In₆Se₇ (P2₁/m, no. 11), Sb-on-Se substitution, Wyckoff position 2e (0.24, 0.25, 0.23), at the chemical potential limit most favorable to the defect | r²SCAN+rVV10 with HSE06 band edges | formation energy with Fermi level in mid gap: 0.63 eV
Au₆InMg (Amm2, no. 38) | r2SCAN meta-GGA | elastic constant (C11): 167 GPa | elastic constant (C12): 107 GPa | elastic constant (C13): 109 GPa | elastic constant (C22): 166 GPa | elastic constant (C23): 121 GPa | elastic constant (C33): 154 GPa
AuCTi₃ (P2₁/m, no. 11) | r2SCAN meta-GGA | states at Fermi level with spin-orbit coupling: 0.59 per eV per atom
amorphous Si72Ca22P6 oxide | r2SCAN meta-GGA (remark: a learned potential made the glass) | static dielectric constant: 5.601
CuNi (P6₃/mmc, no. 194) | r2SCAN meta-GGA | rms displacement at 298 K (Ni, c): 0.069 Å | rms displacement at 298 K (Ni, perpendicular to c): 0.070 Å | rms displacement at 298 K (Cu, c): 0.072 Å | rms displacement at 298 K (Cu, perpendicular to c): 0.070 Å
C₈H₈CuF₆N₄Sb (P1̄, no. 2) | r²SCAN+rVV10 | volume: 11.1 Å³/atom
Fe₃Ir (Fm3̄m, no. 225) | r2SCAN meta-GGA | unscreened plasma energy of free electrons: 5.56 eV | lowest plasmon: 15.95 eV | plasmonic quality −ε1/ε2 at 633 nm: 0.14 | sunlight absorbed by an opaque piece: 38 % | daylight through a 10 nm film: 21 % | mean interband ε2 from 800 to 2500 nm: 38
CuK₃S₂ (R3̄c, no. 167) | r²SCAN+rVV10 | hole mass (in the ab plane): 35 m_e | hole mass (along c): 5.9 m_e
CoNi (C2/m, no. 12), (001) slab, 7.5 Å thick film | GGA-PBEsol | surface energy: 2.64 J/m2
AlAu₂ (Pnma, no. 62) | r2SCAN meta-GGA | elastic constant (C11): 189 GPa | elastic constant (C12): 111 GPa | elastic constant (C13): 102 GPa | elastic constant (C22): 159 GPa | elastic constant (C23): 122 GPa | elastic constant (C33): 218 GPa
BaCdSe₂ (P6₃/mmc, no. 194) | GGA-PBEsol | bulk modulus: 52 GPa
AlFeMnPt (F4̄3m, no. 216) | r²SCAN with spin–orbit coupling | orbital moments (spins along a, Mn): 0.017 μB | orbital moments (spins along a, Fe): 0.043 μB | orbital moments (spins along a, Pt): 0.029 μB | orbital moments (spins along a, Al): 0.003 μB
La2N2Se (C2/c) | HSE06 with spin–orbit coupling | undoped Seebeck coefficient (best conducting, 900 K): 482 μV/K | undoped Seebeck coefficient (second, 900 K): -547 μV/K | undoped Seebeck coefficient (third, 900 K): -421 μV/K
defect chalcopyrite CdGa2Te4 (I-4) | HSE06 hybrid DFT | calculated least direct gap: 2.02 eV
LuIr2 (Fd-3m) | r²SCAN+rVV10 | volume: 17.1 Å³/atom; vs experiment: volume 17.25 Å³/atom (diffraction)
Dy₃MgS₇Th (Cm, no. 8) | GGA-PBEsol | lowest plasma frequency of any direction: 0.84 eV | highest plasma frequency of any direction: 2.46 eV | root-mean-square Fermi velocity: 3.96 10⁵ m/s | resistivity times mean free path: 71.9 10⁻¹⁶ Ω m² | resistivity times mean free path, along the best axis: 36.2 10⁻¹⁶ Ω m² | resistivity times mean free path, along the worst axis: 207.5 10⁻¹⁶ Ω m²
MgGeAs2 (I-42d) | perturbation theory (r²SCAN) | electronic permittivity, as AMSET was given it: 10.0
Co₄GaS₈ (F4̄3m, no. 216) | r2SCAN meta-GGA | field gradient Vzz (Co): -2.11 ×10²¹ V/m² | field gradient's asymmetry (Co): 0.00 | quadrupole coupling size (Co): 21.5 MHz | highest NQR line (Co): 4.60 MHz | field gradient Vzz (Ga): 0.00 ×10²¹ V/m²
CrMn₅V₄ (P4/mmm, no. 123) | r2SCAN meta-GGA | bulk modulus: 92 GPa
C15 Cr₂Ti, Mo-on-Cr substitution, site fraction 1/16 | r2SCAN meta-GGA | density of states within about 0.4 eV of the Fermi level: 0.616 states/eV per atom
ordered Cs₂.₇₅Li₀.₂₅MnO₄ (I4̄2m, no. 121) | r²SCAN+U | energy above hull: 5 meV/atom | density: 4.70 g/cm³
Ga₄La₅ (C2/m, no. 12) | r2SCAN meta-GGA | interband ε2 (3 eV): 8.5 | interband ε2 (5 eV): 9.2
SrNiSi (P213) | GGA-PBEsol | lowest optical phonon at the zone centre (negative if imaginary): 83.10 cm⁻¹
LiBeAs (P63mc) | GGA-PBEsol | lowest optical phonon at the zone centre (negative if imaginary): 138.7 cm⁻¹ | mean lattice thermal conductivity at 300 K: 12.09 W/(m K) | lattice thermal conductivity across the c axis at 300 K: 12.09 W/(m K) | lattice thermal conductivity along the c axis at 300 K: 12.10 W/(m K) | mean lattice thermal conductivity at 300 K with a single isotope of each element: 12.16 W/(m K)